Q: What does r2SCAN+D3(BJ) give for cubic K2NaCaF6 (space group Fm-3m) (at 6 GPa)?
A: The calculated electronic band gap is 0.00 eV.

Q: What does DFT (r2SCAN) give for the (112) surface of HoScNi (space group Pnma) (no spin)?
A: The surface formation energy is 1.29 J m-2.

Task: estimate the DFT (r2SCAN) result for tetragonal Ti2Ir2In (space group P4/mbm).
Answer: imaginary part of the interband dielectric function at 3 eV 20 and imaginary part of the interband dielectric function at 5 eV 13

Task: estimate the DFT (r2SCAN) result for rhombohedral NaCd6F12 (space group R-3).
Answer: unscreened plasma energy of the conduction electrons 2.49 eV, lowest unscreened intraband plasma energy over electric-field directions 2.42 eV, first (lowest) plasmon energy 1.73 eV, spectral width of the transmission window above the plasmon 5.26 eV, solar energy absorption of an opaque layer 62 % and light transmittance τ_v of a 10 nm layer 98 %

Task: estimate the HSE06+SOC result for WZ InP.
Answer: a-axis Seebeck coefficient α_a (undoped, T = 900 K) -581 uV/K and intrinsic S_cc(900 K) -669 uV/K

Q: What does DFT (r2SCAN) give for orthorhombic MgPd6In5 (space group Cmmm)?
A: The ⟨V_Bader⟩(Mg) is 5.7 Å³, the ⟨V_Bader⟩(Pd) is 19.6 Å³ and the ⟨V_Bader⟩(In) is 16.5 Å³.

Q: What does DFT (r2SCAN) give for Sr2MgWO6 (space group C2/m)?
A: The 5d orbital population per W atom (occupied states) is 3.1, the barycentre of the filled part of the W 5d band referenced to the valence band edge E_v is -4.16 eV, the 2p orbital population per O atom (occupied states) is 5.1 and the barycentre of the filled part of the O 2p band referenced to the valence band edge E_v is -2.07 eV.

Q: What does DFT (r2SCAN) give for YRhGa (space group Pnma)?
A: The modulus of elasticity in shear is 29.1 GPa, the Young's modulus is 80.8 GPa, the Poisson's ratio is 0.39, the ρ is 7.69 g/cm³, the incompressibility K is 117 GPa and the universal elastic anisotropy index is 1.8.

Q: What does DFT (r2SCAN) give for tetragonal Bi2Cu2O2SeS (space group P4mm)?
A: The modulus of elasticity in shear is 35.3 GPa, the Young's modulus is 93.5 GPa, the Poisson's ratio is 0.32, the ρ is 8.54 g/cm³, the incompressibility K is 86.5 GPa and the universal elastic anisotropy index is 0.35.

Q: What does GAM give for orthorhombic VRh (space group Cmmm)?
A: The volume is 13.8 Å^3/atom.
As measured, VRh (P4/mmm) has a volume of 13.58 Å³/atom (diffraction).

Q: What does DFT (r2SCAN) give for a neutral Zr-on-Y antisite (site 2 of 2) in Y2MnZrS6 (space group R3) (30-atom cell) (remark: doubtful)?
A: The total spin moment per cell is 14 μ_B.

Q: What does DFT (r2SCAN) give for orthorhombic Y3Pt4Ge4 (space group Immm)?
A: The 4d orbital population per Y atom (occupied states) is 2.1, the normalized first moment of the occupied Y 4d projected density of states about E_F is -2.98 eV, the 5d orbital population per Pt atom (occupied states) is 9.0, the normalized first moment of the occupied Pt 5d projected density of states about E_F is -3.83 eV, the 4s orbital population per Ge atom (occupied states) is 1.4 and the normalized first moment of the occupied Ge 4s projected density of states about E_F is -9.44 eV.

Task: estimate the DFT (r2SCAN) result for trigonal WNiCu2 (space group P-3).
Answer: volume 12.4 Å^3/atom

Task: estimate the DFT (r2SCAN) result for cubic Hf2MoIr (space group Fm-3m).
Answer: μ_0M_s 0.034 T and P(E_F) -30 %

Q: What does r2SCAN+rVV10 shifted to the HSE06 gap give for K3Y2NpTe6 (space group C2/m)?
A: The refractive index at 589 nm normal to the ab plane is 2.46, the refractive index along the b axis at 589 nm is 2.72 and the n_a(589 nm) is 2.88.

Task: estimate the hybrid DFT (HSE06) result for triclinic CsHSeO3 (space group P-1).
Answer: calculated electronic band gap 5.73 eV

Task: estimate the DFT (r2SCAN) result for MgNi4Zn5 (space group P4/mmm).
Answer: absorption cross section per unit volume of a small sphere in water from 400 to 700 nm 21 μm²/μm³ and absorption cross section per unit volume of a small sphere in water from 700 to 1350 nm 4.7 μm²/μm³

Q: What does DFT (r2SCAN) give for hexagonal FrMgI3 (space group P63/mmc)?
A: The r2SCAN band gap without spin-orbit coupling is 3.66 eV.

Task: estimate the r2SCAN+rVV10 result for tetragonal HgCdS2 (space group P-4m2) (temperature: 300 K).
Answer: force from third-order IFCs as % of that from second-order IFCs at classical thermal displacements 25, four-phonon percentage of the total scattering rate of heat-carrying phonons 44 and percentage contribution of tunneling to thermal conductivity 10

Task: estimate the DFT (LDA) result for rhombohedral AuRhS2 (space group R-3m).
Answer: calculated electronic band gap 0.62 eV

Q: What does r2SCAN+rVV10 give for the (11-20) surface of CdIn4P4Se (space group R3m) (ending in CdIn4P4Se over CdIn4P4Se, from the bulk band edges)?
A: The surface electron affinity χ is 4.53 eV.

Q: What does DFT (r2SCAN) give for monoclinic Ca3Ce2ZrN6 (space group C2/m) (temperature: 600 K)?
A: The force from third-order IFCs as % of that from second-order IFCs at classical thermal displacements is 17, the four-phonon percentage of the total scattering rate of heat-carrying phonons is 14 and the percentage contribution of tunneling to thermal conductivity is 20.

Task: estimate the DFT (r2SCAN) result for rhombohedral Ti8C4ON3 (space group R-3m).
Answer: partial DOS of Ti 3d states at E_F per eV and Ti atom 0.60, partial DOS of C 2p states at E_F per eV and C atom 0.096, partial DOS of O 2p states at E_F per eV and O atom 0.11 and partial DOS of N 2p states at E_F per eV and N atom 0.11

Q: What does DFT (r2SCAN) give for orthorhombic Pr4O4(PO4)Cl (space group Pmn21)?
A: The electron m* (∥ a) is 1.1 mₑ, the effective mass of electrons along the crystallographic b axis is 2.9 mₑ and the electron effective mass along c is 3.5 mₑ.

Task: estimate the r2SCAN+U result for trigonal SrCaNiF6 (space group P-31c).
Answer: Ca quadrupolar coupling constant C_Q (absolute value) 2.38 MHz, position of the highest-frequency peak in the calcium NQR spectrum 0.511 MHz, electric field gradient V_zz at Ni 0.057 ×10²¹ V/m², (V_xx − V_yy)/V_zz at the Ni site 0.00, Ni quadrupolar coupling constant C_Q (absolute value) 0.223 MHz and position of the highest-frequency peak in the nickel NQR spectrum 0.111 MHz

Task: estimate the DFT (r2SCAN) result for orthorhombic AgSnAsS4 (space group Imma).
Answer: single-crystal elastic constant C11 98.4 GPa, single-crystal elastic constant C12 44.5 GPa, single-crystal elastic constant C13 56.6 GPa, single-crystal elastic constant C22 116 GPa, single-crystal elastic constant C23 59.7 GPa and single-crystal elastic constant C33 85.3 GPa

Task: estimate the r2SCAN+SOC result for conduction-band electrons in pyrite-type GeN2 (space group Pa-3).
Answer: thermoelectric power at 900 K and a carrier density of 1e+18 cm⁻³ -744 uV/K, thermoelectric power at 900 K and a carrier density of 1e+19 cm⁻³ -545 uV/K, thermoelectric power at 900 K and a carrier density of 1e+20 cm⁻³ -349 uV/K and thermoelectric power at 900 K and a carrier density of 1e+21 cm⁻³ -167 uV/K

Task: estimate the hybrid DFT (HSE06) result for triclinic Mo13O33 (space group P1).
Answer: size of the largest magnetic moment inside any molybdenum atomic sphere 1.21 μ_B and size of the largest magnetic moment inside any oxygen atomic sphere 0.12 μ_B

Task: estimate the DFT (r2SCAN) result for hexagonal ZrRuSi (space group P-62m).
Answer: Δa/a_0 in percent at a ΔV/V_0 of 1% 0.31 and per cent change in c-axis length for a unit-cell volume change of 1 per cent 0.38

Q: What does r2SCAN+rVV10 with HSE06 band edges give for the tin vacancy (VSn) in orthorhombic MgSnAsP (space group I212121) (remark: further charges may be stable)?
A: The (2+/+) defect level above the top of the valence band is 0.22 eV, the (2+/+) defect level below the bottom of the conduction band is 1.49 eV, the (+/0) defect level above the top of the valence band is 0.34 eV and the (+/0) defect level below the bottom of the conduction band is 1.37 eV.

Task: estimate the hybrid DFT (HSE06) result for CsLiUSe3 (space group Cmcm).
Answer: calculated smallest direct gap 2.58 eV

Q: What does DFT (r2SCAN) give for tetragonal Sr2Pd4SnSi3 (space group P-4m2)?
A: The electric field gradient V_zz at Sr is 2.20 ×10²¹ V/m², the (V_xx − V_yy)/V_zz at the Sr site is 0.17, the Sr quadrupolar coupling constant C_Q (absolute value) is 16.3 MHz, the position of the highest-frequency peak in the strontium NQR spectrum is 2.70 MHz, the electric field gradient V_zz at Sn is -18.4 ×10²¹ V/m² and the (V_xx − V_yy)/V_zz at the Sn site is 0.00.